DFT results

- MgPdO3 (R-3): r²SCAN+rVV10 formation energy from the elements -1.5 eV per atom
- Sc6NpO12 (R-3): r²SCAN first-neighbor distance r(Np–O) 2.05 Å, first-neighbor distance r(Sc–O) 2.06 Å
- Ta3Si4 (I4/mmm): r²SCAN formation energy from the elements -0.3 eV per atom
- C6H8CdI2N4 (C2/c), (201) surface, outermost layer H, subsurface H (out of NH), C, C, a half layer of I, C, N (out of NH), H and N, from the bulk band edges: HSE E_vac − E_CBM 1.5 eV
- Ni3Pt2 (I4/mmm): r²SCAN elastic stiffness constant C11 371 GPa, elastic stiffness constant C12 156 GPa, elastic stiffness constant C13 194 GPa, elastic stiffness constant C33 261 GPa, elastic stiffness constant C44 127 GPa, elastic stiffness constant C66 86.5 GPa
- K4IrH6 (Im-3m): r²SCAN Ir 5d projected DOS at the Fermi level (states/eV per Ir atom) 0.091, H 1s projected DOS at the Fermi level (states/eV per H atom) 0.043
- C12H12N2O16Yb2 (P-1): r²SCAN+rVV10 bulk modulus B 36 GPa
- AlAsO4 (P3121), (01-11) surface: r²SCAN surface energy σ 1.0 J/m^2
- clausthalite (PbSe): r²SCAN+rVV10 Pugh's ductility index (B/G) 1.79, compressional wave velocity 3.41 km s⁻¹, transverse sound velocity 1.93 km s⁻¹, average speed of sound 2.15 km s⁻¹, Debye temperature 208 K, minimum lattice thermal conductivity 0.43 W/(m·K) [measured: longitudinal speed of sound 3220 m/s, or 3.22 km/s (NaCl type), transverse speed of sound 1750 m/s (300 K, ultrasonic pulse-echo), mean speed of sound 1.963 km/s, Debye temperature 141 K (rock-salt)]
- MnHf3Se8 (R-3m): r²SCAN+rVV10 magnetic moment per atom 0.3 μB/atom
- LaVO4 (Pban): HSE06+BSE (remark: doubtful) binding energy E_b of the lowest-energy direct exciton 1.302 eV, energy of the first bright exciton 3.415 eV, index of refraction at 589 nm (excitons included) 2.240
- ordered BeGe0.5Si0.5As2 (I-4): r²SCAN + SOC (remark: The undoped crystal's own electrons and holes change the coefficient by 10 μV/K or more up to 10¹⁸ per cm³ at 900 K, and the second set's often at heavier doping and lower temperature too. Those values hang on the gap, and on giving electrons and holes the same relaxation time. r2SCAN usually makes a gap too narrow. HSE06 gives these bands a gap of 1.15 eV) undoped conductivity σ along lattice vector a divided by scattering time τ at 600 K 0.0019 ×10¹⁸ per Ω m s, undoped conductivity σ along lattice vector a divided by scattering time τ at 900 K 0.045 ×10¹⁸ per Ω m s, relaxation-time-normalized electrical conductivity of the undoped crystal parallel to the c axis at 600 K 0.0015 ×10¹⁸ per Ω m s, relaxation-time-normalized electrical conductivity of the undoped crystal parallel to the c axis at 900 K 0.036 ×10¹⁸ per Ω m s
- CsCuCoS2 (I-4m2), +4.5% uniaxial strain along [001]: GGA-PBEsol mean lateral strain ε_lat -0.971 %
- NbCrSi (P-62m): r²SCAN elastic stiffness constant C11 317 GPa, elastic stiffness constant C12 92.4 GPa, elastic stiffness constant C13 116 GPa, elastic stiffness constant C33 283 GPa, elastic stiffness constant C44 132 GPa
- HfZr2NiPd3As4 (Pm): r²SCAN plasma frequency ω_p 1.02 eV, root-mean-square Fermi velocity 2.72 ×10⁵ m/s, ρ·λ 138 ×10⁻¹⁶ Ω m², ω_p,min 0.78 eV, maximum plasma energy ħω_p 1.12 eV, electrical resistivity times electron mean free path (ρ·λ) for transport along the best axis 100 ×10⁻¹⁶ Ω m²
- LiBa4CuO4(CO3)2 (I-42m), wavelength: 170, thickness: 2000, diameter: 50, bias: 3, gap: HSE06, bands: semilocal: a photodiode's simulation (drift-diffusion, with HSE06's gap and AMSET on r²SCAN's bands) photodetector bandwidth 0.16 GHz, quantum efficiency under 170 nm illumination 100 %, efficiency-bandwidth product 0.16 GHz, J_sat 15.3 A/cm²
- EuNi2As2 (I4/mmm): r²SCAN Eu phonon band center 97 1/cm, Ni phonon band center 150 1/cm, As phonon band center 167 1/cm
- Mg2Co3Ga (P63/mmc): r²SCAN saturation magnetisation μ_0M_s 0.59 T, spin polarization of the density of states at the Fermi level -16 %
- Pa2H2SeS2 (R-3m): r²SCAN+rVV10 on-site magnetic moment m_Pa 0.70 Bohr magnetons
- CrF3 (R-3c): SCAN Cr spin magnetic moment m_s 2.37 Bohr magnetons [measured: ordered moment 3 μB (rhombohedral VF3 type, for Cr, neutron diffraction)]
- CaIr2P2 (P3221): r²SCAN+rVV10 mean atomic volume 18 Å3/atom [measured: volume 17.74 Å³/atom (diffraction)]
- Ni4AuZn3 (Pmma): r²SCAN mean atomic volume 12 Å3/atom
- orthorhombic lead chloride (100)/hexagonal cadmium selenide (10-10) interface, lattice match 4: r²SCAN+rVV10 work of separation 0.443 J/m^2, shortest interfacial contact distance 2.65 Å, interfacial dipole shift 0.229 eV
- monoclinic tantalum diarsenide (100)/cubic sodium sulfide (111) contact: r²SCAN+rVV10 with HSE06 band edges (remark: this method failed a lab check: a barrier's change between two metals on one substrate) Φ_Bn 1.09 eV, Φ_Bp 2.49 eV